{"formula": "cubic ZnPtNbLi", "sg": "F-43m", "xc": "PBEsol", "atomic volume [A^3/atom]": 14.2}
{"formula": "monoclinic NpRb5S6", "sg": "C2/m", "xc": "r2SCAN+rVV10", "density of states effective mass for electrons [m0]": 32, "NC (300 K) [per cm³]": 4.5e+21, "energy offset of the second conduction band from the first [eV]": 0.39, "effective mass (holes) [m0]": 4.8, "density-of-states mass md* for holes [m0]": 6.9, "NV (300 K) [per cm³]": 4.5e+20}
{"formula": "rhombohedral NpCd2HgO6", "sg": "R3", "xc": "HSE06", "calculated smallest direct gap [eV]": 3.01}
{"formula": "rhombohedral GaRh2Ba2", "sg": "R-3m", "xc": "r2SCAN+rVV10", "E_f [eV per atom]": -0.46}
{"formula": "monoclinic RuAg2Br4F2", "sg": "C2/m", "xc": "r2SCAN+rVV10 shifted to the HSE06 gap", "calculated blueshift of the absorption onset from the bandgap [eV]": 0.05, "optical absorption edge at 10 μm⁻¹ (direct transitions only) [eV]": 2.36, "direct absorption coefficient at 589 nm [per μm]": 0.61, "ideal solar conversion efficiency of a 0.5 micron thick PV cell without phonon-assisted absorption [%]": 20.0}
{"formula": "rhombohedral Al8TaHf3", "sg": "R3m", "xc": "r2SCAN", "C11 [GPa]": 269, "C12 [GPa]": 65.1, "C13 [GPa]": 71.2, "C33 [GPa]": 262, "C44 [GPa]": 108, "C14 [GPa]": 9.0}
{"formula": "monoclinic BaCo2P2O8", "sg": "P21/c", "xc": "r2SCAN+U and HSE06", "high-frequency relative permittivity": 2.71, "phonon contribution to the static permittivity": 5.39, "refr. index": 1.65, "Δn": 0.038, "reflectance in the transparent region below the gap": 0.060, "αel [Å³ per formula unit]": 16.2}
{"formula": "zircon-type HfSiO4", "xc": "r2SCAN", "min. optical phonon freq. at Γ (imag. as negative) [cm⁻¹]": 144.5, "average lattice thermal conductivity at 300 K [W m-1 K-1]": 20.36, "phonon thermal conductivity perpendicular to the c-axis at 300 K [W m-1 K-1]": 19.65, "lattice contribution to the c-axis thermal conductivity at 300 K [W m-1 K-1]": 21.80, "direction-averaged lattice contribution to the thermal conductivity at 300 K with every element isotopically pure [W m-1 K-1]": 20.51, "measured": "thermal conductivity = 11 W/(m K) (polycrystal, 295 K), thermal conductivity = 13.3 W/(m K) (polycrystal, 97.6% dense, 303 K, laser flash and hot disk)"}
{"formula": "V2CAs MAX phase", "xc": "r2SCAN+D4", "atomic volume [A^3/atom]": 11.7}
{"formula": "Cu3Au-type PbPd3", "xc": "r2SCAN", "incompressibility [GPa]": 146}
{"formula": "YCrF6", "sg": "R-3", "case": "-4.5% biaxial strain in the (0001) plane, other dimensions held", "xc": "r2SCAN", "remark": "without LO-TO splitting", "highest-frequency Γ mode without LO–TO splitting [cm⁻¹]": 627}
{"formula": "monoclinic Nb2La2N5", "sg": "C2/m", "xc": "r2SCAN", "Vzz(La) [×10²¹ V/m²]": 18.8, "EFG asymmetry parameter η at the La site": 0.38, "absolute value of eQV_zz/h at the lanthanum nucleus [MHz]": 93.7, "highest La NQR frequency [MHz]": 19.8, "Vzz(Nb) [×10²¹ V/m²]": 12.9, "EFG asymmetry parameter η at the Nb site": 0.36}
{"formula": "rhombohedral RuZn3K2F12", "sg": "R-3m", "xc": "r2SCAN", "average electron effective mass [m0]": 32.00}
{"formula": "cubic ZrFe2Ge", "sg": "Fm-3m", "xc": "r2SCAN", "number of electrons in occupied 3d states per Fe atom": 6.9, "normalized first moment of the occupied Fe 3d projected density of states about EF [eV]": -1.82, "number of electrons in occupied 4d states per Zr atom": 3.4, "normalized first moment of the occupied Zr 4d projected density of states about EF [eV]": -2.41, "number of electrons in occupied 4s states per Ge atom": 1.4, "normalized first moment of the occupied Ge 4s projected density of states about EF [eV]": -9.67}
{"formula": "amorphous B44Al33Ge23 oxide", "xc": "r2SCAN", "remark": "a learned potential made the glass", "εs": 6.131}
{"formula": "rhombohedral InZnAsTe", "sg": "R3m", "xc": "HSEsol", "net magnetization [μB/atom]": 0.00}
{"formula": "Sc6MgAl5", "sg": "Cmmm", "xc": "r2SCAN", "DOS(EF) [per eV per atom]": 0.43}
{"formula": "orthorhombic ordered Hg0.5Cd0.5S", "sg": "Pmn21", "case": "holes", "xc": "HSE06 + spin-orbit coupling", "maximum PF/τ at 300 K [×10¹⁰ W/(m K² s)]": 9.1, "maximum PF/τ at 600 K [×10¹⁰ W/(m K² s)]": 28, "maximum PF/τ at 900 K [×10¹⁰ W/(m K² s)]": 48}
{"formula": "9R perovskite BaSiO3", "case": "C substituting for O, 9e Wyckoff site, (x, y, z) = (0.5, 0, 0)", "xc": "HSE06", "remark": "further charges may be stable", "charge-state transition level (+2/+4) referenced to the VBM [eV]": 1.81, "charge-state transition level (+2/+4) under the CBM [eV]": 3.50, "charge-state transition level (0/+2) referenced to the VBM [eV]": 2.36, "charge-state transition level (0/+2) under the CBM [eV]": 2.95, "acceptor ionization energy (−1/0) [eV]": 2.75, "charge-state transition level (−1/0) under the CBM [eV]": 2.56}
{"formula": "triclinic C20H8NiS12", "sg": "P-1", "xc": "r2SCAN+rVV10", "nearest-neighbour C–H distance [Å]": 1.08, "dNN(C–C) [Å]": 1.36, "nearest-neighbour C–S distance [Å]": 1.70, "nearest-neighbour Ni–S distance [Å]": 2.15}
{"formula": "Zr2Cu on Si(111)", "xc": "r2SCAN with HSE06 band edges", "remark": "this method failed its lab check", "n-SBH [eV]": 0.24, "p-SBH [eV]": 0.88}
{"formula": "orthorhombic FeMgAg2F7", "sg": "Imma", "xc": "r2SCAN+U", "rigidity modulus [GPa]": 28.2, "elastic modulus [GPa]": 75.6, "Poisson's ratio σ": 0.34, "mass per unit volume [g/cm³]": 4.92, "K [GPa]": 78.1, "universal anisotropy index A^U": 0.19}
{"formula": "tetragonal SnSrTe2", "sg": "P4/mmm", "case": "conduction electrons", "xc": "HSE06 + spin-orbit coupling", "maximum power factor divided by relaxation time at 300 K with a Seebeck coefficient magnitude of at least 100 μV/K [×10¹⁰ W/(m K² s)]": 2.9, "maximum power factor divided by relaxation time at 600 K with a Seebeck coefficient magnitude of at least 100 μV/K [×10¹⁰ W/(m K² s)]": 45}
{"formula": "rhombohedral Ca3KSbO6", "sg": "R-3c", "xc": "r2SCAN", "in-plane electron effective mass m*ab [m0]": 0.43, "effective electron mass in the c direction [m0]": 0.45}
{"formula": "cubic Ag3SO4F", "sg": "P-43m", "xc": "MGGAC", "calculated direct band gap [eV]": 2.203}
{"formula": "tetragonal GdSH", "sg": "P4/nmm", "xc": "BEEF-vdW", "highest spin moment of any atom [μB]": 6.758}
{"formula": "orthorhombic Pd2ErGe", "sg": "Pnma", "xc": "r2SCAN", "number of electrons in occupied 4p states per Ge atom": 3.0, "normalized first moment of the occupied Ge 4p projected density of states about EF [eV]": -3.63}
{"formula": "tetragonal ZnPtYGe2", "sg": "I-4m2", "xc": "r2SCAN", "unscreened Drude plasma energy [eV]": 4.32, "lowest principal unscreened plasma frequency [eV]": 3.77, "lowest plasmon energy ħω_pl [eV]": 16.01, "interband threshold energy Eib [eV]": 0.47, "solar absorptance of an opaque sample [%]": 45, "luminous transmittance of a 10 nm thick film [%]": 26}
{"formula": "tetragonal Ti3FeSr6O14", "sg": "P4mm", "xc": "r2SCAN+U", "remark": "metallic, and in good metals electrons carry most of the heat", "K/G": 1.68, "P-wave velocity VP [km/s]": 7.25, "shear wave velocity [km/s]": 4.17, "Debye sound velocity vD [km/s]": 4.64, "θD [K]": 590, "minimum lattice thermal conductivity κ_min [W m-1 K-1]": 1.6}
{"formula": "monoclinic TaZr2", "sg": "C2/m", "xc": "r2SCAN", "worst-axis resistivity scaling figure of merit ρ0 × λ [×10⁻¹⁶ Ω m²]": 22.1}
{"formula": "rhombohedral Ir3NiZr2", "sg": "R-3m", "xc": "PBEsol", "atomic volume [A^3/atom]": 15.7}
{"formula": "orthorhombic InPd5Y12", "sg": "Immm", "xc": "r2SCAN", "real part of the dielectric constant at a wavelength of 633 nm": -4.0, "optical dielectric constant (imaginary part, 633 nm)": 18}